Calculated properties

sphalerite zinc telluride was studied in GGA-PBEsol, where its ν_H equals 0.298, its v_L (polycrystal) equals 3.830 km/s, its polycrystalline shear wave velocity equals 2.053 km/s and its Debye characteristic temperature from elastic data equals 224.9 K. When it is measured, the Poisson's ratio is 0.3, the longitudinal speed of sound is 3.8 km/s (298 K) and the Debye temperature is 225.3 K (from elastic constants, ultrasonic elastic constants at low temperature).
Within GGA-PBE, NaH [Fm-3m] is found to have a ν_H of 0.175, a v_L (polycrystal) of 5.905 km/s, a polycrystalline shear wave velocity of 3.705 km/s and a Debye characteristic temperature from elastic data of 502.5 K.
Within GGA-PBEsol, B2 AlNi [Pm-3m] is found to have a ν_H of 0.301, a v_L (polycrystal) of 6.788 km/s, a polycrystalline shear wave velocity of 3.619 km/s and a Debye characteristic temperature from elastic data of 529.9 K. Experimentally, it has a Poisson's ratio of 0.318 (ultrasonic pulse-echo).
TiSiC₂ [P4̄m2, tetragonal] ((110)-plane biaxial strain: +1%) was studied in GGA-PBEsol, where its ν_H equals 0.365, its v_L (polycrystal) equals 8.536 km/s, its polycrystalline shear wave velocity equals 3.938 km/s and its Debye characteristic temperature from elastic data equals 582.2 K.
rubidium fluoride [Fm3̄m, cubic] (in the CsF lattice) was studied in GGA-PBE, where its ν_H equals 0.190, its v_L (polycrystal) equals 2.404 km/s, its polycrystalline shear wave velocity equals 1.488 km/s and its Debye characteristic temperature from elastic data equals 159.9 K. When unstrained RbF (Fm-3m) is measured, the Poisson's ratio is 0.276 (298.15 K) and the Debye temperature is 228 K. When unstrained RbF (rock salt, Fm-3m) is measured, the longitudinal speed of sound is 3.42 km/s (polycrystal) and the transverse speed of sound is 1.828 km/s (295 K, Hill average of single-crystal constants, ultrasonic pulse).
Within GGA-PBE, CsCl-type LiAg is found to have a ν_H of 0.347.
Within AM05, zincblende zinc sulfide [F4̄3m, cubic] is found to have a ν_H of 0.298, a v_L (polycrystal) of 5.417 km/s, a polycrystalline shear wave velocity of 2.905 km/s and a Debye characteristic temperature from elastic data of 359.5 K. Experimentally, ZnS (F-43m) has a Poisson's ratio of 0.32 (β), a longitudinal speed of sound of 5.398 km/s (295 K, Voigt-Reuss-Hill average of measured elastic constants), a transverse speed of sound of 2.56 km/s (sphalerite, mean value for mineral) and a Debye temperature of 315 K (zincblende).
rocksalt strontium telluride was studied in GGA-PBE, where its ν_H equals 0.241, its v_L (polycrystal) equals 3.554 km/s, its polycrystalline shear wave velocity equals 2.075 km/s and its Debye characteristic temperature from elastic data equals 203.7 K.
lanthanum trihydride [Fm3̄m, cubic] was studied in GGA-PBEsol, where its ν_H equals 0.342.
Within rev-vdW-DF2, c-boron nitride is found to have a ν_H of 0.119, an estimated Vickers hardness (empirical correlation) of 57.90 GPa, a v_L (polycrystal) of 15.97 km/s, a polycrystalline shear wave velocity of 10.51 km/s and a Debye characteristic temperature from elastic data of 1892 K. When BN (F-43m) is measured, the Poisson's ratio is 0.15 (cubic), the Knoop hardness is 48 GPa (cubic, single crystal), the longitudinal speed of sound is 16000 m/s (zinc blende, orientational average, inelastic X-ray scattering), the transverse speed of sound is 10780 m/s (zinc blende, average calculated from measured elastic moduli) and the Debye temperature is 1700 K (zincblende).
NaCl-type strontium oxide was studied in DFT-LDA, where its ν_H equals 0.246, its v_L (polycrystal) equals 5.997 km/s, its polycrystalline shear wave velocity equals 3.482 km/s and its Debye characteristic temperature from elastic data equals 454.1 K. In the lab, it shows a Poisson's ratio of 0.21 (cubic, 293 K, polycrystal average from single-crystal data), a longitudinal speed of sound of 5.761 km/s (240 K, Hill average of single-crystal elastic constants), a transverse speed of sound of 3.43 km/s (300 K, Hill average of single-crystal elastic constants) and a Debye temperature of 438.1 K (rock salt, 298 K, from elastic constants, Hill average of single-crystal elastic constants, ultrasonic pulse).
Within GGA-PBE, rock-salt HfC [Fm-3m] is found to have a ν_H of 0.194, a v_L (polycrystal) of 6.218 km/s, a polycrystalline shear wave velocity of 3.830 km/s and a Debye characteristic temperature from elastic data of 541.6 K. In the lab, it shows a Poisson's ratio of 0.17 (rock salt) and a Debye temperature of 461 K (NaCl type, 298 K, diffraction, X-ray Debye-Waller factors).
Within GGA-PBEsol, rocksalt lead sulfide is found to have a ν_H of 0.268, a v_L (polycrystal) of 3.669 km/s, a polycrystalline shear wave velocity of 2.066 km/s and a Debye characteristic temperature from elastic data of 231.9 K. In experiments on it, the Poisson's ratio is 0.276 (isotropic average of measured elastic constants), the longitudinal speed of sound is 3.77 km/s (galena), the transverse speed of sound is 2.049 km/s (295 K, Voigt-Reuss-Hill average of measured elastic constants) and the Debye temperature is 227 K (cubic, single crystal).
MgAuSb [F-43m] was studied in PET-OMAD-S (machine-learned potential), where its ν_H equals 0.354, its v_L (polycrystal) equals 3.449 km/s, its polycrystalline shear wave velocity equals 1.640 km/s and its Debye characteristic temperature from elastic data equals 194.9 K.
zincblende zirconium carbide was studied in RPBE, where its ν_H equals 0.378, its v_L (polycrystal) equals 6.277 km/s, its polycrystalline shear wave velocity equals 2.776 km/s and its Debye characteristic temperature from elastic data equals 364.8 K. Measurements on ZrC (Fm-3m) find a Poisson's ratio of 0.2 (single crystal, 298 K) and a longitudinal speed of sound of 8.24 km/s (298 K). Measurements on ZrC (NaCl type, Fm-3m) find a Debye temperature of 617 K (298 K, diffraction, X-ray Debye-Waller factors).
Y3PbC [Pm-3m] was studied in GGA-PBEsol, where its ν_H equals 0.197, its v_L (polycrystal) equals 4.921 km/s, its polycrystalline shear wave velocity equals 3.024 km/s and its Debye characteristic temperature from elastic data equals 350.1 K.